crystal & symmetry & theory & result & measured \\
\hline
triclinic Yb3AuO6 & P-1 & HSE06 & calculated smallest direct gap 3.55 eV & - \\
rhombohedral ordered Mg0.5Zn0.5O & R-3m & HSE06 & calculated smallest direct gap 4.85 eV; calculated energy gap including spin-orbit interaction 4.47 eV & Mg0.5Zn0.5O (alloy): band gap 4.5 eV (film); Mg0.5Zn0.5O (alloy, P63mc): band gap 4.5 eV (film) \\
hexagonal ZnS & P63mc & HSE06 & calculated smallest direct gap 3.38 eV; calculated energy gap including spin-orbit interaction 3.36 eV & ZnS (sphalerite, F-43m): band gap 3.6 eV, band gap 3.6 eV (at Γ) \\
hexagonal RaGa2O4 & P6322 & HSE06 & calculated smallest direct gap 4.58 eV; calculated energy gap including spin-orbit interaction 4.53 eV; calculated lowest direct energy gap with spin–orbit effects 4.53 eV & - \\
tetragonal Bi2PoO4Se & P4/mmm & HSE06 & calculated smallest direct gap 2.10 eV; calculated energy gap including spin-orbit interaction 0.90 eV; calculated lowest direct energy gap with spin–orbit effects 1.64 eV & - \\
orthorhombic FrCdCmTe3 & Cmcm & r2SCAN+rVV10 & calculated smallest direct gap 1.99 eV; calculated energy gap including spin-orbit interaction 1.56 eV & - \\
Li2BeB2O5 & C2/c & HSE06 & calculated smallest direct gap 7.63 eV; calculated energy gap including spin-orbit interaction 7.53 eV & - \\
orthorhombic CsCuThTe3 & Cmcm & HSE06 & calculated smallest direct gap 1.81 eV; calculated energy gap including spin-orbit interaction 1.55 eV & - \\
monoclinic Sr8RhSi2O14 & C2 & HSE06 & calculated smallest direct gap 2.04 eV & - \\
trigonal K3UNb2O9 & P-3m1 & HSE06 & calculated smallest direct gap 2.90 eV & - \\
FrNa2NbS4 & I-42m & HSE06 & calculated smallest direct gap 3.16 eV; calculated energy gap including spin-orbit interaction 3.07 eV; calculated lowest direct energy gap with spin–orbit effects 3.16 eV & - \\
Ba3MgTc2O9 & P-3m1 & HSE06 & calculated smallest direct gap 1.38 eV & - \\
monoclinic Rb3LaNp2Te6 & C2/m & HSE06 & calculated smallest direct gap 2.04 eV & - \\
tetragonal Ba2TiVO6 & I4/mmm & r2SCAN+U & calculated smallest direct gap 0.71 eV & - \\
monoclinic CuInW2O8 & C2/c & r2SCAN & calculated smallest direct gap 0.87 eV; calculated energy gap including spin-orbit interaction 0.81 eV & - \\
Cs3Bi7 & P212121 & HSE06 & calculated smallest direct gap 0.49 eV & - \\
triclinic C10H16I2N4S2Zn & P-1 & r2SCAN+rVV10 & calculated smallest direct gap 3.66 eV; calculated energy gap including spin-orbit interaction 3.51 eV & - \\
orthorhombic InI & Cmcm & LDA & calculated smallest direct gap 0.83 eV & - \\
LiInS2 & Pna21 & HSE06+D3 & calculated smallest direct gap 3.47 eV & band gap 3.57 eV (orthorhombic wurtzite-type (beta-NaFeO2 type), single crystal, 300 K, optical absorption edge) \\
monoclinic C3H8NaO6P & P21/c & HSE06 & calculated smallest direct gap 5.99 eV; calculated energy gap including spin-orbit interaction 5.99 eV & - \\
K2TlInBr4 & P2/m & HSE06 & calculated smallest direct gap 3.54 eV; calculated energy gap including spin-orbit interaction 3.42 eV; calculated lowest direct energy gap with spin–orbit effects 3.42 eV & - \\
orthorhombic AuSbO4 & Cmmm & HSE06 & calculated smallest direct gap 2.67 eV; calculated energy gap including spin-orbit interaction 2.67 eV; calculated lowest direct energy gap with spin–orbit effects 2.71 eV & - \\
AgHBr3 & P-1 & HSE06 & calculated smallest direct gap 2.35 eV; calculated energy gap including spin-orbit interaction 2.29 eV & - \\
trigonal Ba8ScHf3Ta4O24 & P3m1 & r2SCAN & calculated smallest direct gap 0.80 eV & - \\
rhombohedral InTe & R-3m & GW (G₀W₀@r2SCAN) & calculated smallest direct gap 1.21 eV; renormalisation factor Z at the valence-band maximum 0.77; quasiparticle weight at the conduction band minimum 0.78; calculated energy gap including spin-orbit interaction 1.11 eV; calculated lowest direct energy gap with spin–orbit effects 1.11 eV & InTe (I4/mcm): band gap 0.22 eV (polycrystal, optical absorption) \\
Sn5O2(PO4)2 & P-1 & HSE06 & calculated smallest direct gap 3.54 eV; calculated energy gap including spin-orbit interaction 3.53 eV; calculated lowest direct energy gap with spin–orbit effects 3.53 eV & - \\
LiPbMoF6 & P-31c & r2SCAN+U & calculated smallest direct gap 3.90 eV; calculated energy gap including spin-orbit interaction 3.30 eV & - \\
triclinic Co2Fe3P6TeO24 & P1 & HSE06 & calculated smallest direct gap 2.15 eV; calculated energy gap including spin-orbit interaction 1.31 eV & - \\
Bi2Te2O7 & C2/m & GW (G₀W₀@r2SCAN) & calculated smallest direct gap 4.59 eV; renormalisation factor Z at the valence-band maximum 0.77; quasiparticle weight at the conduction band minimum 0.82; calculated energy gap including spin-orbit interaction 3.91 eV; calculated lowest direct energy gap with spin–orbit effects 4.32 eV & - \\
orthorhombic AgCd2AlSe4 & Pmn21 & HSE06 & calculated smallest direct gap 1.90 eV; calculated energy gap including spin-orbit interaction 1.82 eV; density 5.21 g/cm^3; energy relative to competing phases -2 meV/atom & - \\
Cs2Pd3S4 & Fmmm & HSE06 & calculated smallest direct gap 2.49 eV; calculated energy gap including spin-orbit interaction 2.34 eV & - \\
monoclinic Fe(H2PO4)2·2H2O & P21/c & HSE06 & calculated smallest direct gap 4.35 eV & - \\